sodium triselenide (Pnma) was studied in r2SCAN meta-GGA, where its volume equals 25 Å³/atom.
Within r2SCAN+U, Co$_2$AuO$_4$H (R$\bar{3}$m) is found to have a volume of 9 Å³/atom.
Within r2SCAN meta-GGA, Am$_2$BrF$_4$ (R$\bar{3}$m) is found to have a volume of 17 Å³/atom.
Within r2SCAN meta-GGA, ScZr$_3$C$_2$Te$_2$ (P3m1) is found to have a volume of 18 Å³/atom.
Within r2SCAN meta-GGA, MgFePd4Ga2 (P4/mmm) is found to have a volume of 15 Å³/atom.
Within r2SCAN meta-GGA, HfIr2Pd (P4/mmm) is found to have a volume of 15 Å³/atom.
MgAg2Cd (Fm-3m) was studied in r2SCAN meta-GGA, where its volume equals 18 Å³/atom. As measured, it has a volume of 18.29 Å³/atom (diffraction).
Ge$_4$Si$_3$C (Pm) (-3.6% isotropic strain within the (100) plane) was studied in GGA-PBEsol, where its volume equals 18 Å³/atom.